| formula | volume of the unit cell, experimental |
|---|---|
| GdCo2B2 (I4/mmm, Z = 2, single crystal, 298 K) | 121.5 Å³, or 12.15 Å³ per atom |
| PrFe4As12 (skutterudite, Im-3, 34 atoms per cell) | 573.9 Å³, or 16.88 Å³ per atom |
| Cs2CaH4 (I4/mmm, 14 atoms per cell, diffraction) | 328.1 Å³, or 23.44 Å³ per atom |
| MnSb2O6 (P-31m, Z = 1, 298 K, diffraction) | 109.5 Å³, or 12.16 Å³ per atom |
| N2 (β, hexagonal, P63/mmc, 4 atoms per cell, 39 K) | 93.29 Å³, or 23.32 Å³ per atom |
| BaYbCo4O7 (Pna21, Z = 4, diffraction) | 693.7 Å³, or 13.34 Å³ per atom |
| C7H9NO (Pc, Z = 2, 105 K, diffraction) | 322.9 Å³, or 8.97 Å³ per atom |
| In2Te2MoO10 (P21/c, Z = 4, 293 K, diffraction) | 819.4 Å³, or 13.66 Å³ per atom |
| Na3PS4 (P-421c, 16 atoms per cell, 300 K, diffraction) | 343 Å³, or 21.44 Å³ per atom |
| HfNi2Sn (AlCu2Mn type, Fm-3m, 16 atoms per cell, powder) | 242.6 Å³, or 15.16 Å³ per atom |
| LiCd (NaTl type, Fd-3m, 16 atoms per cell) | 299.4 Å³, or 18.71 Å³ per atom |
| BaCu9Si4 (I4/mcm, 56 atoms per cell, diffraction) | 788.7 Å³, or 14.08 Å³ per atom |
| Li2O (cF12, Fm-3m, Z = 4) | 99.25 Å³, or 8.27 Å³ per atom |
| NpCl3 (hexagonal, P63/m, 8 atoms per cell) | 204.2 Å³, or 25.52 Å³ per atom |
| TiGaFe2 (Fm-3m, 16 atoms per cell, diffraction) | 200.6 Å³, or 12.54 Å³ per atom |
| C6H11O3NS (C2, Z = 4, 98 K, diffraction) | 846 Å³, or 9.61 Å³ per atom |
| RbU2Se6 (Immm, 18 atoms per cell, single crystal, 153 K, single-crystal XRD) | 506.7 Å³, or 28.15 Å³ per atom |
| Rh (Fm-3m, 4 atoms per cell, diffraction) | 55.01 Å³, or 13.75 Å³ per atom |
| La5Al4Br4 (I4/mcm, Z = 4, diffraction) | 1384 Å³, or 26.61 Å³ per atom |
| HCCl2 (P21/c, 16 atoms per cell, 150 K, diffraction) | 291.9 Å³, or 18.25 Å³ per atom |
| YB4 (P4/mbm, Z = 4, diffraction) | 203.2 Å³, or 10.16 Å³ per atom |
| Cs2SnAs2Se9 (P21, Z = 2, 296 K, diffraction) | 868.6 Å³, or 31.02 Å³ per atom |
| Pm2O3 (P-3m1, Z = 1, X-ray diffraction) | 74.54 Å³, or 14.91 Å³ per atom |
| B5H9 (tetragonal, I4mm, Z = 2, single crystal, 158 K) | 275.8 Å³, or 9.85 Å³ per atom |